Q: What does r2SCAN meta-GGA give for trirutile-type lithium hexafluorotitanate(1 1 0) (F-terminated, with 2 F beneath)?
A: The directionally averaged tensile surface stress is 0.4 N/m.

Task: estimate the r2SCAN meta-GGA result for As1 Ir1 S1 (Pmn2_1).
Answer: magnitude of the S quadrupole coupling constant 10.5 MHz and highest NQR transition frequency for S 5.74 MHz

Task: estimate the PET-OMat-S (machine-learned potential) result for Ni1 Ru1 W2 (P4/mmm).
Answer: minimum optical phonon frequency ω_min at the Γ point (imaginary modes negative) 101.7 cm-1

Q: What does HSE06+SOC give for holes in ZnBe2S3 (Fdd2)?
A: The Seebeck coefficient (1e+18 cm⁻³ doping, 300 K) is 550 uV/K, the Seebeck coefficient (1e+19 cm⁻³ doping, 300 K) is 356 uV/K, the Seebeck coefficient (1e+20 cm⁻³ doping, 300 K) is 185 uV/K and the Seebeck coefficient (1e+21 cm⁻³ doping, 300 K) is 63 uV/K.

Q: What does SevenNet-0 (machine-learned potential) give for Au1 Cu1 Na2 Se2 (C2/m)?
A: The cell volume per atom is 26.1 Å³ per atom.

Task: estimate the r2SCAN's bands with HSE06's correction to the gap (with spin-orbit coupling) result for Cd1 Te2 (Pa-3) (temperature: 600, carriers: holes, doping: 19).
Answer: calculated fundamental gap including spin–orbit effects 1.00 eV
Measurements on Cd1 Te2 (Pa-3) find a band gap of 1.08 eV (film, indirect gap).

Q: What does r2SCAN+rVV10 give for CuIn2AsTe2 (I-4m2)?
A: The vibrational Helmholtz free energy at 50 K is 22 meV per atom, the vibrational Helmholtz free energy at 100 K is 16 meV per atom, the vibrational Helmholtz free energy at 200 K is -10 meV per atom, the vibrational Helmholtz free energy at 298 K is -48 meV per atom, the vibrational Helmholtz free energy at 600 K is -207 meV per atom and the vibrational Helmholtz free energy at 1000 K is -479 meV per atom.

Q: What does r2SCAN+rVV10 give for P63/mmc Mg(10-11) on P-62m Pt2Ge(11-21)?
A: The ideal work of separation is 2.90 J/m2, the shortest interatomic distance across the interface is 2.60 Å and the CPD is -1.37 eV.

Q: What does r2SCAN meta-GGA give for Zr2Nb4Al3C3 (C2/c)?
A: The N_4d(EF) of Zr in states/(eV·Zr atom) is 0.52, the N_4d(EF) of Nb in states/(eV·Nb atom) is 0.59, the N_3p(EF) of Al in states/(eV·Al atom) is 0.13 and the N_2p(EF) of C in states/(eV·C atom) is 0.083.

Task: estimate the r2SCAN+U result for CaNi2RuO6 (R3).
Answer: convex hull distance ΔE_hull 77 meV per atom and density 5.41 g/cm^3

Q: What does r2SCAN meta-GGA give for Ba1 O3 Sn2 (Cmcm)?
A: The calculated smallest direct gap is 1.18 eV and the calculated fundamental gap including spin–orbit effects is 0.99 eV.

Task: estimate the r2SCAN+U result for Bi2 Fe1 O8 Sb1 (Cmmm).
Answer: electric field gradient Vzz at Sb 6.69 ×10²¹ V/m², antimony electric field gradient (EFG) asymmetry parameter 0.70, magnitude of the Sb quadrupole coupling constant 87.8 MHz and highest NQR transition frequency for Sb 24.4 MHz